Calculated properties

Compound & Space group & Case & Functional & Remark & Result & experiment \\
\hline
orthorhombic iron monoboride & No. 63 & - & PET-OMat-S (machine-learned potential) & - & formation energy per atom -0.4 eV/atom & FeB (Pnma): formation enthalpy -71.1 kJ/mol, or -0.368 eV/atom (298 K) \\
monoclinic Al2Ru3Si & No. 10 & - & TM & - & theoretical band gap 0.0 eV & - \\
tetragonal Ir2NbHfCa & No. 119 & - & r2SCAN & - & average atomic basin volume of calcium from Bader analysis 14.1 Å³; average atomic basin volume of hafnium from Bader analysis 15.0 Å³; average atomic basin volume of niobium from Bader analysis 16.6 Å³; average atomic basin volume of iridium from Bader analysis 30.2 Å³ & - \\
MnPtTeO6 & P-31c & at 300 K & r²SCAN+U & - & frequency ω at which the normalized cumulative κ_L of 100 nm grains reaches 50% 91 cm-1; frequency ω at which the normalized cumulative κ_L of 100 nm grains reaches 90% 218 cm-1 & - \\
rhombohedral caesium hexafluorobromate & No. 166 & +2.25% biaxial strain in the (11-20) plane, other dimensions held & LDA & without LO-TO splitting & top zone-centre optical mode 548 cm-1 & unstrained CsBrF6 (R-3): highest zone-centre phonon 562 cm⁻¹ (powder, Raman) \\
monoclinic BiCd4O10B3 & No. 8 & - & r2SCAN & - & formation energy per atom -1.9 eV/atom & - \\
tetragonal VZnMg6O8 & No. 123 & - & r²SCAN+U & - & upper limit of the phonon spectrum 695 cm-1; highest LO phonon frequency at Γ 687 cm-1; ⟨ω_ph⟩ 375 cm-1; Debye characteristic temperature from the first moment of the phonon spectrum 718 K; largest phonon band gap 0 cm-1; E_ZPE 69.7 meV/atom & - \\
monoclinic Co3YP2 & No. 12 & - & r2SCAN & - & g(E_F) 0.37 per eV per atom & - \\